As measured, InSbSe3 (α, orthorhombic) has a density of 6.07 g/cm³. When InSbSe3 (Cmc21) is calculated with r²SCAN+rVV10, the E above hull is 22 meV atom⁻¹, the cohesive energy of the solid is 3.18 eV atom⁻¹, the mass per unit volume is 5.88 g/cm3 and the ΔEf with SOC is -0.464 eV atom⁻¹.
We ran r²SCAN with HSE06's shift on amorphous GeSbTe (atomic ratio Ge:Sb:Te = 23:23:54) (remark: a learned potential made the glass; this method failed a lab check: Tauc gap, between like materials) and found that its calculated optical gap E_opt from Tauc extrapolation is 0.550 eV.
We ran RPA+ on r²SCAN's orbitals on Al_i migration in boron nitride (BN) (zinc-blende, charge state +1) (remark: At the highest saddle the closed shell isn't the lowest electronic state; this method missed its lab check) and found that its migration energy Em for 3D transport is 4.23 eV.
We ran r²SCAN on Pd5SbP (P4/mmm) and found that its plasma frequency is 4.57 eV, its Fermi-surface rms average of vF is 4.45 ×10⁵ m/s and its ρ0 × λ is 12.7 ×10⁻¹⁶ Ω m².
We ran r²SCAN on Ca3Pd2Ag (Cmmm) and found that its 11 component of the elastic stiffness tensor in Voigt notation is 86.8 GPa, its 12 component of the elastic stiffness tensor in Voigt notation is 36.2 GPa, its 13 component of the elastic stiffness tensor in Voigt notation is 36.7 GPa, its 22 component of the elastic stiffness tensor in Voigt notation is 88.2 GPa, its 23 component of the elastic stiffness tensor in Voigt notation is 37.3 GPa and its 33 component of the elastic stiffness tensor in Voigt notation is 89.7 GPa.
We ran r²SCAN with HSE06's shift on amorphous Si–Al–O–N (28.3 at.% Si, 10.5 at.% Al, 39.2 at.% O and 22 at.% N) (remark: a learned potential made the glass) and found that its calculated optical gap E_opt from Tauc extrapolation is 5.401 eV and its refractive index (633 nm) is 1.735.
When ScMg2Pt2 (Pmmn) is calculated with r²SCAN, the DOS at EF is 0.44 per eV per atom.
In the lab, CsVOF3 (Pbam) shows a volume of 17.16 Å³/atom (150 K, diffraction). When CsVOF3 (Pbam) is calculated with r²SCAN+rVV10, the atomic volume is 16.6 A^3/atom.